Simulation summary

Task: estimate the r²SCAN result for tetragonal Rh3CuIn2 (space group P4/mmm).
Answer: EFG Vzz (Cu) 2.32 ×10²¹ V/m², electric field gradient asymmetry η at the copper nucleus 0.00, magnitude of the Cu quadrupole coupling constant 12.4 MHz, highest Cu NQR frequency 6.18 MHz, EFG Vzz (In) -1.13 ×10²¹ V/m² and electric field gradient asymmetry η at the indium nucleus 0.00

Task: estimate the r²SCAN result for tetragonal Mg4Au5Sb (space group P4/mmm).
Answer: real part of the dielectric function at 633 nm -24 and absorptive part ε2 of the complex permittivity for 633 nm light 18

Task: estimate the r²SCAN result for tetragonal Li2Mg3Ir2Al (space group P-4m2).
Answer: DOS at EF with SOC 0.29 per eV per atom and cohesive energy including spin-orbit coupling 3.54 eV/atom

Q: What does r²SCAN+rVV10 give for orthorhombic C3H9Cl3GaSb (space group Pnma)?
A: The V/N is 14.0 Å^3/atom.
When it is measured, the volume is 14.47 Å³/atom (173 K, diffraction).

Task: estimate the r²SCAN result for triclinic Ni5Pt6 (space group P1).
Answer: ρλ product along the least favorable axis 15.3 ×10⁻¹⁶ Ω m² and transport spin polarization 54 %

Task: estimate the optB88-vdW result for cubic V3Te (space group Pm-3m) (remark: doubtful: it includes the strain energy of another functional's geometry).
Answer: formation enthalpy 0.20 eV/atom

Task: estimate the PBEsol result for trigonal AgCuBrI (space group P3m1) (remark: without LO-TO splitting).
Answer: highest Γ-point phonon frequency 161 1/cm

Task: estimate the r²SCAN result for tetragonal La2Rh3ZnSb4 (space group P-4m2).
Answer: Im ε_inter at ħω = 3 eV 12 and Im ε_inter at ħω = 5 eV 8.4